{"compound": "CrReRuP", "space_group": "#82", "method": "r²SCAN", "bulk modulus [GPa]": 234}
{"compound": "LiAlSiO4", "space_group": "I212121", "method": "r²SCAN", "volume [Å³ per atom]": 10.1, "measured": "LiAlSiO4 (Pna21): volume = 11.54 Å³/atom (diffraction)"}